DFT results

crystal, symmetry, system, theory, remark, result, experiment
CeCl6Cs2In, Pmmn, -, r²SCAN+U, -, first-neighbor distance r(Ce–Cl) 2.73 angstrom; first-neighbor distance r(In–Cl) 3.05 angstrom; first-neighbor distance r(Cs–Cl) 3.53 angstrom, -
C2H9N4O5P, P-1, -, r²SCAN+rVV10 shifted to the HSE06 gap, -, direct optical absorption onset E_onset at 1 μm⁻¹ 6.40 eV; calculated onset energy in excess of the band gap E_g 0.02 eV; direct optical absorption onset E_onset at 10 μm⁻¹ 6.42 eV; direct optical absorption coefficient α at λ = 589 nm 0.00 per μm; limiting efficiency of a 0.5-micrometre-thick solar cell based on the direct absorption spectrum 0.0 %, -
La6BiSb2As3, C2/m, -, r²SCAN+rVV10, -, compression modulus 63 GPa, -
Ag24OS7Br8, P-1, (201) surface, DFT-r2SCAN, perhaps lowered by a distortion, γ_surf 0.18 J m-2, -
Mo2Se6Ti, P3m1, -, rVV10, -, compression modulus 47 GPa, -
As2GeO7, P-1, -, DFT-r2SCAN, -, F_vib(50 K) 82 meV atom⁻¹; F_vib(100 K) 81 meV atom⁻¹; F_vib(200 K) 73 meV atom⁻¹; F_vib(298 K) 59 meV atom⁻¹; F_vib(600 K) -16 meV atom⁻¹; F_vib(1000 K) -170 meV atom⁻¹, -
ordered Cs0.5Li0.5Cl, C2/c, -, r²SCAN + spin-orbit coupling, -, energy separation of the spin-split valence bands 0.00 meV; valence-band spin-splitting constant 0.00 eV Å; spin splitting of the conduction band 0.00 meV; SOC-induced spin-splitting parameter α (conduction band) 0.00 eV Å, -
Mn3P4Ru3Zn, P-6m2, -, DFT-r2SCAN, -, elastic stiffness constant C11 290 GPa; elastic stiffness constant C12 131 GPa; elastic stiffness constant C13 128 GPa; elastic stiffness constant C33 196 GPa; elastic stiffness constant C44 61.6 GPa, -
(110)-oriented As7BiGa8 surface, F-43m, -, the study of adsorption in HSE06+D4 (starting from r²SCAN's structures), on one of two sides that nearly tie, ΔE_ads of O (HSE06-D4) 1.04 eV; ΔE_ads of S (HSE06-D4) -0.22 eV; E_ads(O) − E_ads(S) (HSE06+D4) 1.267 eV, -
NbSeSi, P4/nmm, -, rev-vdW-DF2, -, compression modulus 65 GPa, -
germanium(IV) oxide, P21, -, DD-RSH-CAM, -, calculated minimum direct band gap 8.177 eV, "GeO2 (rutile, P42/mnm): band gap = 4.68 eV (10 K, optical absorption)"
CeInZn, P63/mmc, -, DFT-r2SCAN, -, per-atom electron population of the occupied Ce(5d) states 2.3; DOS-weighted average of E − E_F over occupied Ce 5d states -1.83 eV; per-atom electron population of the occupied Ce(4f) states 1.1; DOS-weighted average of E − E_F over occupied Ce 4f states -0.37 eV; per-atom electron population of the occupied Zn(3d) states 9.9; DOS-weighted average of E − E_F over occupied Zn 3d states -7.27 eV, -